Crystal & Space group & Case & Method & Result & measured \\
\hline
rhombohedral ZnCo8Zr3 & R3m & double counting: fixed, kelvin: 600 & r²SCAN+DMFT at 600 K with a fixed double counting, paramagnetic & energy gap from paramagnetic DMFT 0.0 eV; DFT+DMFT mass enhancement factor 1.44 & - \\
monoclinic HfMnN & P2_1/m & double counting: fixed, bands: pbesol, kelvin: 600 & PBEsol+DMFT at 600 K with a fixed double counting, paramagnetic & energy gap from paramagnetic DMFT 0.0 eV; largest persistent on-site moment along one axis in the paramagnetic DMFT solution 2.79 μB; max. local √⟨m_z²⟩ (DMFT) 3.20 μB & - \\
hexagonal Ru2Nb & P6_3/mmc & - & PBEsol+DMFT at 600 K with a fixed double counting, paramagnetic & energy gap from paramagnetic DMFT 0.0 eV; DFT+DMFT mass enhancement factor 1.13; DMFT electronic specific heat coefficient per formula unit 7.6 mJ/(mol K²); instantaneous local moment from dynamical mean-field theory 1.7 μB; long-lived local magnetic moment (DMFT) 0.11 μB & - \\
MgTi2Te4 & Fd-3m & j: 0.0, double counting: fixed, bands: pbesol, kelvin: 600 & PBEsol+DMFT at 600 K with J = 0 eV and a fixed double counting, paramagnetic & energy gap from paramagnetic DMFT 0.0 eV; DFT+DMFT mass enhancement factor 2.41; DMFT electronic specific heat coefficient per formula unit 77.7 mJ/(mol K²); largest persistent on-site moment along one axis in the paramagnetic DMFT solution 0.70 μB; max. local √⟨m_z²⟩ (DMFT) 1.46 μB & - \\
Heusler GaMnCo2 & Fm-3m & j: 0.38, double counting: fixed, bands: pbesol, kelvin: 600 & PBEsol+DMFT at 600 K with J = 0.38 eV and a fixed double counting, paramagnetic & energy gap from paramagnetic DMFT 0.0 eV; largest persistent on-site moment along one axis in the paramagnetic DMFT solution 2.23 μB; max. local √⟨m_z²⟩ (DMFT) 2.68 μB & GaMnCo2 (L2_1 full Heusler, Fm-3m): band gap 0 eV (metallic, no gap) \\
triclinic Pt3Ni2 & P-1 & - & PBEsol+DMFT at 600 K with a fixed double counting, paramagnetic & energy gap from paramagnetic DMFT 0.0 eV; DFT+DMFT mass enhancement factor 1.57; DMFT electronic specific heat coefficient per formula unit 37.6 mJ/(mol K²); max. local √⟨m_z²⟩ (DMFT) 1.07 μB; largest persistent on-site moment along one axis in the paramagnetic DMFT solution 0.37 μB & - \\
orthorhombic CoMn3ZrSc & Amm2 & - & PBEsol+DMFT at 600 K with a fixed double counting, paramagnetic & energy gap from paramagnetic DMFT 0.0 eV; DFT+DMFT mass enhancement factor 3.03; DMFT electronic specific heat coefficient per formula unit 82.6 mJ/(mol K²); instantaneous local moment from dynamical mean-field theory 2.71 μB; long-lived local magnetic moment (DMFT) 1.87 μB & - \\
hexagonal GaMn2Ti2C3 & P6_3/mmc & double counting: fixed, bands: r2scan, kelvin: 600 & r²SCAN+DMFT at 600 K with a fixed double counting, paramagnetic & energy gap from paramagnetic DMFT 0.0 eV; long-lived local magnetic moment (DMFT) 1.25 μB; instantaneous local moment from dynamical mean-field theory 2.24 μB & - \\